Calculated properties

According to PBEsol+DMFT, Co$_2$NiAg$_3$ (P3m1) has a largest persistent d-electron local moment in the paramagnet of 1.566 μB and a maximum instantaneous local moment of a d shell of 1.845 μB.
According to r²SCAN+U, MnVF4 (Cmmm) (at 300 K) has a third-order anharmonic force in classically sampled thermal configurations as a percent of the harmonic force of 22, a four-phonon share of heat-carrying phonon scattering in per cent of 14 and a 100 × κ$_C$/(κ$_P$ + κ$_C$) of 3.
According to r²SCAN, Ti$_3$FeAl$_3$Ge$_2$ (P-62m) has a G-modulus of 76.6 GPa, a modulus of elasticity in tension of 191 GPa, a Poisson ratio of 0.25, a ρ of 5.17 g/cm^3, a bulk modulus (K) of 125 GPa and a Ranganathan–Ostoja-Starzewski anisotropy index of 0.22.
At the r²SCAN+rVV10 level, AuAlTe (C2/m) shows a 46 component of the elastic stiffness tensor in Voigt notation of 23.2 GPa.
At the r²SCAN level, CsCm$_2$F$_8$ (C2/m) shows a net magnetisation of 13 μB per formula unit, a μ_0M_s of 0.85 T and a Fermi-level spin polarization of 100 %.
At the r²SCAN+rVV10 with HSE06 band edges level, a lanthanum-for-barium substitution in BaYCuSe$_3$ (Cmcm) (in the growth that favours it most) (remark: further charges may be stable) shows a formation energy (E$_F$ = E$_g$/2) of 0.18 eV.
According to PBEsol, rock-salt ThC has a formation energy per atom of -0.3 eV/atom. Measurements on it find a formation enthalpy of -29.6 kcal/mol (298.15 K, combustion calorimetry).
At the r²SCAN level, Mg$_2$BeHgS$_4$ (R3m) shows a V/N of 21 Å³ per atom.
According to r²SCAN+rVV10, SrZn$_3$As$_3$ (P6$_3$/m) has a real part of the dielectric function at 633 nm of 4.7 and an imaginary part of the dielectric function at 633 nm of 1.9.
At the r²SCAN+rVV10 level, Ba$_2$SiPo$_2$S$_2$ (P2$_1$/m) shows a formation energy per atom of -1.5 eV/atom.
According to PET-MAD-S 1.6 (machine-learned potential), SrAgBi (Cmc2$_1$) has a V/N of 30 Å³ per atom. When SrAgBi (P63/mmc) is measured, the volume is 29.10 Å³/atom (diffraction).
According to MACE-MPA-0+D3(BJ) (machine-learned potential), HfZr$_2$S$_6$ (C2/m) has a V/N of 22 Å³ per atom.
At the r²SCAN level, CaLa$_4$Sn$_{15}$ (P4/mmm) shows a bare Drude plasma energy of 6.17 eV, an energy of the lowest-lying plasmon of 13.41 eV, a −Re(ε)/Im(ε) at a wavelength of 633 nm of 0.88, an absorptance averaged over the solar spectrum in the opaque limit of 24 %, a visible light transmittance of a 10 nm film of 20 % and a spectral width of the hyperbolic regime of 0.00 eV.
According to r²SCAN, Sc$_2$ZrAl$_3$ (Imma) has a formation energy per atom of -0.5 eV/atom.
At the r²SCAN+rVV10 level, 33.3Ta$_2$O$_5$·40ZrO$_2$·26.7TeO$_2$ glass (remark: a learned potential made the glass) shows a mass density of 6.559 g/cm^3, a modulus of elasticity in tension of 92.161 GPa, a ⟨CN_cation⟩ of 5.691, an avg. bond length of 2.025 Å and a formation energy per atom of -2.840 eV/atom.
At the G0W0 from r²SCAN, with spin-orbit coupling where it matters, at 300 K level, ordered CdTe$_{0.25}$Se$_{0.75}$ (Pmm2) shows a G0W0 electron density-of-states effective mass of 0.11 m0.